Simulation summary

We ran PET-MAD-S 1.6 (machine-learned potential) on TiN and found that its cell volume per atom is 9.5 Å^3/atom. Measurements on it find a volume of 9.51 Å³/atom (diffraction).
When ThGeSe [I4/mmm] is calculated with r²SCAN+rVV10, the cell volume per atom is 24.0 Å^3/atom.